r2SCAN+rVV10 gives P63/mmc La(0001) on Fm-3m NiSi2(111) a work of interfacial separation of 3.40 J/m2, a smallest cross-interface atomic separation of 2.98 angstrom and a contact potential difference of -1.28 eV.

r2SCAN with HSE06 band edges predicts that N on O's site in pyrochlore Y2Ge2O7 in Fd-3m (site 48f at 0.42 0.12 0.12) (remark: further charges may be stable) has a ZPL position for electron capture by a center of charge 0 of 2.81 eV, a reorganization energy for electron capture by the q = 0 defect of 1.22 eV, a mean phonon energy ħω for electron capture at q = 0 of 59 meV, a lower-bound Huang-Rhys factor for capture of an electron by the defect with charge 0 of 20.8 and a peak emission energy E_em for electron capture at charge 0 (if radiative) of 1.59 eV.

rev-vdW-DF2 predicts that 1T-SnS₂ (uniaxial strain ∥ [11̄00]: -2%) has a lowest zone-center optical phonon frequency (negative if imaginary) of 193.6 cm⁻¹, an isotropic average of the lattice thermal conductivity tensor at 300 K of 10.21 W m-1 K-1, a κ_lat ⊥ c at 300 K of 14.03 W m-1 K-1, a lattice thermal conductivity in the c direction at 300 K of 2.549 W m-1 K-1 and a direction-averaged lattice contribution to the thermal conductivity at 300 K with every element isotopically pure of 10.42 W m-1 K-1. In experiments on SnS2 (P-3m1), the thermal conductivity is 3.45 W/(m K) (nanostructure, 16 nm, in the basal plane, 295 K, microfabricated thermoelectric measurement platform).

r2SCAN and HSE06 predicts that MnCr₂Se₂S₂ in F4̄3m has a max. polar LO freq. of 348 cm⁻¹.

r²SCAN predicts that ZrAuZn11 in C2/m has an ω_p of 4.95 eV, a root mean square (RMS) electron velocity on the Fermi surface of 8.16 ×10⁵ m/s, a λ × ρ_0 of 17.7 ×10⁻¹⁶ Ω m², a minimum unscreened plasma frequency of 4.12 eV, a largest intraband plasma frequency of 6.11 eV and a ρλ product along the best axis of 11.8 ×10⁻¹⁶ Ω m².

r2SCAN+rVV10 gives CuAu(101) on a MoO₂(100) substrate a work of separation (WoS) of 1.22 J/m2, a work of adhesion (lesser of the work of separation and twice the metal surface energy) of 1.22 J/m2, a contact angle of 98 degrees and a metal–substrate distance of 1.79 angstrom.

r2SCAN+U gives CuMn(SeO₄)₂ in C2/m an electric field gradient V_zz at Cu of -17.8 ×10²¹ V/m², an asymmetry parameter of the electric field gradient at Cu of 0.02, a magnitude of the Cu quadrupole coupling constant of 94.7 MHz, a highest Cu NQR frequency of 47.4 MHz, an electric field gradient V_zz at Mn of -5.10 ×10²¹ V/m² and an asymmetry parameter of the electric field gradient at Mn of 0.83.

HSE06 + SOC predicts that hole carriers in ZnAuF₅ in P1̄ has a S at carrier concentration 1e+18 cm⁻³ and T = 300 K of 669 μV/K, a S at carrier concentration 1e+19 cm⁻³ and T = 300 K of 471 μV/K, a S at carrier concentration 1e+20 cm⁻³ and T = 300 K of 280 μV/K and a S at carrier concentration 1e+21 cm⁻³ and T = 300 K of 116 μV/K.